DFT results

Q: What does DFT-HSE06 give for Be2TeSe (I-42d)?
A: The calculated least direct gap is 2.94 eV and the calculated band gap with spin-orbit coupling is 2.73 eV.

Task: estimate the DFT-HSE06 result for K2Hg2Te2S (C2/m).
Answer: calculated least direct gap 1.50 eV, calculated band gap with spin-orbit coupling 1.12 eV and calculated least direct gap with spin-orbit coupling 1.36 eV

Q: What does DFT-HSE06 give for Cs3Be2PaO6 (P-3m1)?
A: The calculated least direct gap is 4.35 eV, the calculated band gap with spin-orbit coupling is 4.35 eV and the calculated least direct gap with spin-orbit coupling is 4.35 eV.

Q: What does DFT-HSE06 give for AlGePo (R-3m)?
A: The calculated least direct gap is 0.75 eV, the calculated band gap with spin-orbit coupling is 0.45 eV, the density is 5.52 g/cm³ and the energy above competing phases is -14 meV/atom.

Measurements on Sn3O4 (P21/c) find a band gap of 2.46 eV (powder, nanostructure, UV-vis diffuse reflectance).
Task: estimate the DFT-HSE06 result for Sn3O4 (P21/c).
Answer: calculated least direct gap 2.76 eV and calculated band gap with spin-orbit coupling 2.48 eV

Task: estimate the DFT-r2SCAN result for Gd4GeO8 (Pnma).
Answer: calculated least direct gap 3.85 eV

Task: estimate the DFT-HSE06 result for Pd2HfS6 (P3m1).
Answer: calculated least direct gap 1.28 eV

Q: What does DFT-HSE06 give for Ta2Co2GaSb (I-42d)?
A: The calculated least direct gap is 1.43 eV, the calculated band gap with spin-orbit coupling is 1.38 eV and the calculated least direct gap with spin-orbit coupling is 1.38 eV.